| Compound | Space group | Functional | Result | experiment |
|---|---|---|---|---|
| orthorhombic Ru5VTi6 | Immm, #71 | r²SCAN | mean Bader charge on titanium atoms 1.36 e; mean Bader charge on vanadium atoms 0.23 e; mean Bader charge on ruthenium atoms -1.68 e | - |
| Mg2FeH6 | Fm-3m | r²SCAN | K_0 85 GPa | bulk modulus = 75.4 GPa (powder, high-pressure synchrotron X-ray diffraction) |
| Pm-3m LaB6(111) on Im-3m Na(111) | - | r2SCAN+rVV10 | interfacial work of separation 0.989 J m-2; minimum atom–atom distance between film and substrate 2.66 Å; contact potential difference Φ(film) − Φ(substrate) 1.17 eV | - |
| rhombohedral TlSbTe2 (thallium antimony telluride) | R-3m, #166 | r2SCAN+rVV10 | occupation n_6s per Tl atom 1.9; centroid of the occupied Tl 6s PDOS (E_VBM = 0) -5.40 eV; occupation n_6p per Tl atom 1.2; occupation n_5s per Sb atom 1.9; centroid of the occupied Sb 5s PDOS (E_VBM = 0) -9.02 eV; occupation n_5p per Sb atom 2.7 | - |
| hexagonal Ta7GdO19 | P-6c2, #188 | r²SCAN | total magnetic moment per atom 0.26 μB/atom | - |
| triclinic Pb2HF10P | P-1, #2 | r2SCAN and r2SCAN+rVV10 | static dielectric constant κ 12.9 | - |
| tetragonal Fe3Ti | P4/mmm, #123 | r²SCAN | volume dependence of the magnetic moment, ∂ln m/∂ln V 1.02 | - |
| LiCu5V2S8 | P-42m | HSE06 | calculated energy gap 2.00 eV | - |